First-principles data

Tl2ThTe3 (Fddd); r²SCAN+rVV10; density: 7.69 g/cm^3; E_compound − E_competing phases: -36 meV per atom; cohesive energy per atom: 4.02 eV atom⁻¹
wittichenite-type Cu₃SbS₃; r²SCAN+rVV10; density: 5.20 g/cm^3; E_compound − E_competing phases: 43 meV per atom; cohesive energy per atom: 3.76 eV atom⁻¹ [measured: Cu3SbS3 (skinnerite, monoclinic, P21/c): density 5.07 g/cm³ (single crystal)]
Y₃SeO₇ (#20); r²SCAN; density: 5.33 g/cm^3
HfZn₈ (#139); r²SCAN (remark: elastically unstable); density: 8.65 g/cm^3
chalcopyrite CdSiSb₂; r²SCAN; density: 5.244 g/cm^3; ⟨dNN⟩: 2.655 Å; cell length a: 6.348 Å; c-axis length: 12.07 Å; mean bond length between the Si site and its 4 nearest neighbours: 2.601 Å
Sr2CaHgB4O10 (P-1); r²SCAN; density: 4.35 g/cm^3; E_compound − E_competing phases: 43 meV per atom; cohesive energy per atom: 5.96 eV atom⁻¹
BAsO₃Se (#4); r²SCAN+rVV10; density: 3.54 g/cm^3; E_compound − E_competing phases: 30 meV per atom; cohesive energy per atom: 5.02 eV atom⁻¹
La₃Sb₂N (#62); r²SCAN+rVV10; density: 6.13 g/cm^3; E_compound − E_competing phases: 38 meV per atom; cohesive energy per atom: 5.39 eV atom⁻¹
HfMnZn₂ (#194); r²SCAN; density: 9.60 g/cm^3; E_compound − E_competing phases: -1 meV per atom; D(EF): 0.67 per eV per atom
La₂(SeO₄)₃ (#167); r²SCAN; density: 3.13 g/cm^3
CuTiTaO₅ (#4); r²SCAN; density: 5.63 g/cm^3; E_compound − E_competing phases: 46 meV per atom; cohesive energy per atom: 6.49 eV atom⁻¹
a-SiO₂-MgO-Al₂O₃ (20.9 mol% MgO and 4.7 mol% Al₂O₃, balance SiO₂); a learned potential; density: 2.363 g/cm^3; number density: 70.878 atoms/nm³; average cation CN: 4.143
KAs₄O₆I (#191); HSE06; density: 4.057 g/cm^3; ⟨dNN⟩: 2.076 Å; cell length a: 5.289 Å; c-axis length: 9.488 Å; mean bond length between the I site and its 24 nearest neighbours: 3.831 Å [measured: a = 5.281, c = 9.169 Å (X-ray diffraction)]
NaAg₃O₂ (#72); r²SCAN; density: 6.61 g/cm^3; E_compound − E_competing phases: -25 meV per atom; cohesive energy per atom: 3.13 eV atom⁻¹
a-HfO₂-SiO₂-ZrO₂-MgO (31 mol% SiO₂, 13 mol% ZrO₂ and 9 mol% MgO, balance HfO₂); r²SCAN+rVV10 (remark: a learned potential made the glass); density: 6.33 g/cm^3
CsTiF₄ (#129); r²SCAN+U; density: 4.12 g/cm^3
a-SiO₂-Li₂O-B₂O₃ (13.9 mol% Li₂O and 12.7 mol% B₂O₃, balance SiO₂); r²SCAN+rVV10 (remark: a learned potential made the glass); density: 2.266 g/cm^3; Young's modulus: 62.682 GPa; mean coordination of the cations: 3.795; average bond length: 1.668 Å; E_form: -2.804 eV atom⁻¹
YPt2Au3 (Imm2); r²SCAN; density: 15.95 g/cm^3; E_compound − E_competing phases: 7 meV per atom; cohesive energy per atom: 4.94 eV atom⁻¹; D(EF): 0.26 per eV per atom
SrB₄O₇ (#31); r²SCAN; density: 4.01 g/cm^3; E_compound − E_competing phases: -24 meV per atom; cohesive energy per atom: 6.69 eV atom⁻¹ [measured: density 4.01 g/cm³ (orthorhombic, single crystal)]
Ti₂Si₅ (#63); r²SCAN; density: 3.79 g/cm^3; E_compound − E_competing phases: 60 meV per atom; cohesive energy per atom: 5.08 eV atom⁻¹; D(EF): 0.25 per eV per atom
Mg2C3 (Pnnm); r²SCAN; density: 2.24 g/cm^3; cohesive energy per atom: 5.19 eV atom⁻¹ [measured: density 2.21 g/cm³ (X-ray density)]
AuGaTe2 (I-42d), no spin; r²SCAN+rVV10; density: 7.33 g/cm^3; cohesive energy per atom: 3.19 eV atom⁻¹; D(EF): 0.002 per eV per atom
Ag₂ZnRuO₄ (#12); r²SCAN; density: 7.26 g/cm^3; E_compound − E_competing phases: 7 meV per atom; cohesive energy per atom: 4.02 eV atom⁻¹
amorphous Ti35Al34Hf31 oxide; r²SCAN+rVV10 (remark: a learned potential made the glass); density: 5.678 g/cm^3; Young's modulus: 142.817 GPa; mean coordination of the cations: 5.571; average bond length: 1.970 Å; E_form: -3.402 eV atom⁻¹